Calculated properties

crystal, space group, system, experimental value, method, remark, result
Al2GaN3, "Cc, No. 9", "N-on-Al antisite (NAl), site 4a at 0.5 0.08 0.5, in the growth that favours it most", -, r2SCAN with HSE06 band edges, further charges may be stable, defect formation energy at mid-gap 9.12 eV
C13H12FNO4, "P-1, No. 2", -, -, r2SCAN+rVV10 shifted to the HSE06 gap, -, "direct absorption onset at α = 1 μm⁻¹ 3.70 eV; calculated absorption edge offset above Eg 0.11 eV; direct absorption onset at α = 10 μm⁻¹ 3.75 eV; linear absorption coefficient (direct transitions, 589 nm) 0.00 per μm; η_max of an ideal 0.5 μm thick solar cell (direct transitions only) 0.6 %"
Zn2CuNi6, "C2/m, No. 12", -, -, r²SCAN, -, magnetic moment 0.21 μB per atom
Pb4Zr3TiO12, I4mm, -, -, HSE, -, ε∞ 5.31; refraction index 2.30; birefringence magnitude 0.051; sub-bandgap reflectance 0.156; electronic polarizability αe 40.0 Å³ per formula unit
indium arsenide (InAs), -, "bromine-on-arsenic substitution, in the growth that favours it most", -, r2SCAN+rVV10 with HSE06 band edges, -, defect formation energy of the +2 charge state for EF at the valence band edge -0.01 eV; defect formation energy of the +1 charge state for EF at the valence band edge 0.41 eV; defect formation energy of the 0 charge state for EF at the valence band edge 0.83 eV
ZrSrO3, "Pnma, No. 62", -, formation enthalpy -3.6634 eV/atom (298 K), DFT-LDA, doubtful: it includes the strain energy of another functional's geometry, ΔEf -3.71 eV atom⁻¹
bcc Fe, "Im-3m, No. 229", -, "volume 11.70 Å³/atom (8 K, diffraction)", GGA-PBEsol, -, mean atomic volume 10.8 A^3/atom
Al3Pd2Yb, "P6/mmm, No. 191", "Al diffusion via vacancies, path: the easiest that leads in all three directions", -, r2SCAN on a learned potential's paths, -, energy barrier for 3D migration 0.91 eV
SrPdCuP2, I-4m2, -, -, r²SCAN, -, L* value 70; color coordinate a* 1; color parameter b* 3; C* (CIELAB color) 4
GaMg2SbN4, "Pmn2_1, No. 31", Si at the Ga position (SiGa), -, r2SCAN with HSE06 band edges, -, (+/0) defect level above the top of the valence band 2.61 eV; (+/0) defect level below the bottom of the conduction band 0.03 eV
Ti2BaF10, "C2/c, No. 15", Nb at the Ti position (NbTi), -, r2SCAN with HSE06 band edges, further charges may be stable, emission FWHM at 300 K for hole capture in charge state 0 0.62 eV
IrThSi3, "I4mm, No. 107", under -2% of biaxial strain in the (001) plane (on the ordered crystal's own axes), -, DFT-LDA, -, D(E) averaged from about 0.4 eV below to about 0.4 eV above EF 0.398 states/eV per atom